hexagonal close-packed Y: calculated and measured properties

### Cohesive energy
| source | value | notes |
|---|---|---|
| r2SCAN+rVV10 | 4.34 eV/atom | calculated |
| DFT-r2SCAN | 4.12 eV/atom | calculated |
| DFT-PBE | 4.19 eV/atom | calculated |
| expt. | 424 kJ/mol, or 4.39 eV per atom | 0 K |
| expt. | 4.37 eV per atom | hexagonal |

### C66
| source | value | notes |
|---|---|---|
| PBE0 | 29.4 GPa | calculated |
| DFT-PBEsol | 26.3 GPa | calculated |
| DFT-r2SCAN | 27 GPa | calculated |
| SCAN | 26.2 GPa | calculated |
| revPBE | 25.2 GPa | calculated |
| r2SCANh | 29.3 GPa | calculated |
| PBE+D3 | 26.6 GPa | calculated |
| DFT (LDA) | 25.2 GPa | calculated |
| DFT-HSE06 | 28.2 GPa | calculated |
| MS2 | 28.1 GPa | calculated |
| r2SCAN0 | 32.3 GPa | calculated |
| HSEsol | 28.5 GPa | calculated |
| rVV10 | 28.6 GPa | calculated |
| DFT-PBE | 26.1 GPa | calculated |
| expt. | 24.7 GPa | - |

### Volume
| source | value | notes |
|---|---|---|
| PBE+rVV10L | 32.34 Å³/atom | calculated |
| DFT-r2SCAN | 33.49 Å³/atom | calculated |
| B3LYP | 34.18 Å³/atom | calculated |
| r2SCAN+SOC | 33.51 Å³/atom | calculated |
| DFT-PBEsol | 31.27 Å³/atom | calculated |
| PBE0 | 33.95 Å³/atom | calculated |
| DFT (LDA) | 29.93 Å³/atom | calculated |
| BLYP | 33.7 Å³/atom | calculated |
| MEAM (force field) | 33.17 Å³/atom | calculated |
| PBE+D3 | 31.51 Å³/atom | calculated |
| optB86b-vdW | 31.75 Å³/atom | calculated |
| PET-MAD-S 1.6 (machine-learned potential) | 33.58 Å³/atom | calculated |
| DFT-HSE06 | 33.71 Å³/atom | calculated |
| CHGNet 0.3.0 (machine-learned potential) | 32.91 Å³/atom | calculated |
| expt. | 33.01 Å³/atom | diffraction |
| expt. | 33.79 Å³/atom | diffraction |

### Lattice constant c
| source | value | notes |
|---|---|---|
| DFT-HSE06 | 5.886 Å | calculated |
| optB86b-vdW | 5.609 Å | calculated |
| DFT-PBEsol | 5.59 Å | calculated |
| LAK | 5.976 Å | calculated |
| BLYP | 5.717 Å | calculated |
| DFT (LDA) | 5.511 Å | calculated |
| vdW-DF2 | 5.728 Å | calculated |
| MS2 | 5.808 Å | calculated |
| vdW-DF-cx | 5.585 Å | calculated |
| DFT-PBE | 5.676 Å | calculated |
| DFT-r2SCAN | 5.7 Å | calculated |
| PBE0 | 5.881 Å | calculated |
| B3LYP | 5.857 Å | calculated |
| revPBE | 5.73 Å | calculated |
| expt. | 5.741 Å | hcp, 298 K |

### Density
| source | value | notes |
|---|---|---|
| DFT-PBEsol | 4.722 g/cm³ | calculated |
| DFT-PBE | 4.497 g/cm³ | calculated |
| DFT-r2SCAN | 4.402 g/cm³ | calculated |
| expt. | 4.47 g/cm³ | hcp, 293 K |
| expt. | 4469 kg/m³, or 4.469 g/cm³ | 293 K |
| expt. | 4.457 g/cm³ | hcp, 298 K |
| expt. | 4475 kg/m³, or 4.475 g/cm³ | hexagonal |

### Heat capacity at 300 K
| source | value | notes |
|---|---|---|
| PET-OMAD-S (machine-learned potential) | 24.54 J/(K mol Y) | calculated |
| DFT-PBEsol | 25.74 J/(K mol Y) | calculated |
| expt. | 26.4 J/(mol K) | heat capacity, hcp, 293 K |
| expt. | 26 J/(mol K) | heat capacity, 293 K |
| expt. | 26.5 J/(mol K) | heat capacity, α, 298 K |
| expt. | 26.7 J/(mol K) | heat capacity, α, 300 K |